Calculated properties

With PBEsol, we obtain for ordered In0.5Al0.5N in #160 an entropy at 298.15 K of 33.02 J/(mol K). With PBEsol, we obtain for rock-salt CsBr in Fm-3m a mean linear thermal expansion coefficient at 300 K of 38.30 10⁻⁶/K, a mean Grüneisen parameter at 300 K of 1.643, a heat capacity at constant pressure at 300 K of 52.34 J/(mol K) and an entropy at 298.15 K of 116.94 J/(mol K). In the lab, CsBr (Pm-3m) shows a Grüneisen parameter of 1.98, a heat capacity of 52.93 J/(mol K) (298 K) and a standard entropy of 113.1 J/(mol K) (298 K). In the lab, CsBr (cubic, Pm-3m) shows a linear thermal expansion coefficient of 48 10⁻⁶/K (single crystal). Calculations on B1 CaS with PBE yield a mean linear thermal expansion coefficient at 300 K of 14.50 10⁻⁶/K, a mean Grüneisen parameter at 300 K of 1.508, a heat capacity at constant pressure at 300 K of 47.18 J/(mol K) and an entropy at 298.15 K of 57.48 J/(mol K). In experiments on CaS (Fm-3m), the linear thermal expansion coefficient is 13.4 10⁻⁶/K (295 to 723.15 K, high-temperature X-ray powder diffraction), the heat capacity is 11.34 cal/(mol K) (298 K) and the standard entropy is 56.5 J/(mol K) (B1, 298 K). With PBEsol, quasi-harmonic to first order, at constant pressure, we obtain for ZrTi2 in #191 a heat capacity at constant pressure at 300 K by PBEsol of 73.5 J/(mol K). With PBEsol, we obtain for MgZn2SSe2 in #119 a lowest optical phonon at the zone centre (negative if imaginary) of 60.62 cm⁻¹, a mean electronic relative permittivity of 6.012, a mean linear thermal expansion coefficient at 300 K of 5.983 10⁻⁶/K, a mean Grüneisen parameter at 300 K of 0.655, a heat capacity at constant pressure at 300 K of 138.96 J/(mol K) and an entropy at 298.15 K of 198.96 J/(mol K). Calculations on LiTmO2 in #141 with r2SCAN, harmonic yield a ratio of the lowest phonon gap's upper edge to its lower (1 if there is no gap) by r2SCAN of 1, a zero-point energy by r2SCAN of 55.9 meV per atom and a vibrational entropy at 298 K by r2SCAN of 91.2 J/(mol K). With LDA, we obtain for KI in #225 a mean linear thermal expansion coefficient at 300 K of 33.30 10⁻⁶/K, a mean Grüneisen parameter at 300 K of 1.568, a heat capacity at constant pressure at 300 K of 51.40 J/(mol K) and an entropy at 298.15 K of 101.50 J/(mol K). Measurements on it find a linear thermal expansion coefficient of 41.2 10⁻⁶/K (300 K), a Grüneisen parameter of 1.61 (3-layer polytype, from expansion and compressibility, Cv taken as 3R), a heat capacity of 52.93 J/(mol K) (298 K) and a standard entropy of 106.3 J/(mol K) (298.15 K, evaluated compilation). Calculations on Hf2TiC3 in #164 with PBEsol yield an entropy at 298.15 K of 103.20 J/(mol K). With PET-OMAD-S (machine-learned potential), we obtain for ordered ZnTe0.25Se0.75 in #215 a mean linear thermal expansion coefficient at 300 K of 7.756 10⁻⁶/K, a mean Grüneisen parameter at 300 K of 0.817, a heat capacity at constant pressure at 300 K of 47.84 J/(mol K) and an entropy at 298.15 K of 75.40 J/(mol K). Calculations on Fe2ZrSi2 in #139 with PET-OMAD-S (machine-learned potential) yield a lowest optical phonon at the zone centre (negative if imaginary) of 157.4 cm⁻¹, a mean linear thermal expansion coefficient at 300 K of 7.997 10⁻⁶/K, a mean Grüneisen parameter at 300 K of 1.665, a heat capacity at constant pressure at 300 K of 107.10 J/(mol K) and an entropy at 298.15 K of 117.20 J/(mol K). With r2SCAN, harmonic, we obtain for CaFe2O4-type BaLa2O4 (element: Ba) a ratio of the lowest phonon gap's upper edge to its lower (1 if there is no gap) by r2SCAN of 1.1, a zero-point energy by r2SCAN of 41.6 meV per atom, a vibrational entropy at 298 K by r2SCAN of 203.7 J/(mol K), a mean frequency of Ba's vibrations by r2SCAN of 97 cm⁻¹, a mean force constant of Ba by r2SCAN of 92 N/m and a root-mean-square displacement of Ba along one axis at 0 K by r2SCAN of 0.0386 Å. Calculations on BaBeSi2O6 in #4 with PBEsol, harmonic yield a ratio of the lowest phonon gap's upper edge to its lower (1 if there is no gap) by PBEsol of 1.04, a zero-point energy by PBEsol of 90.7 meV per atom and a vibrational entropy at 298 K by PBEsol of 166 J/(mol K).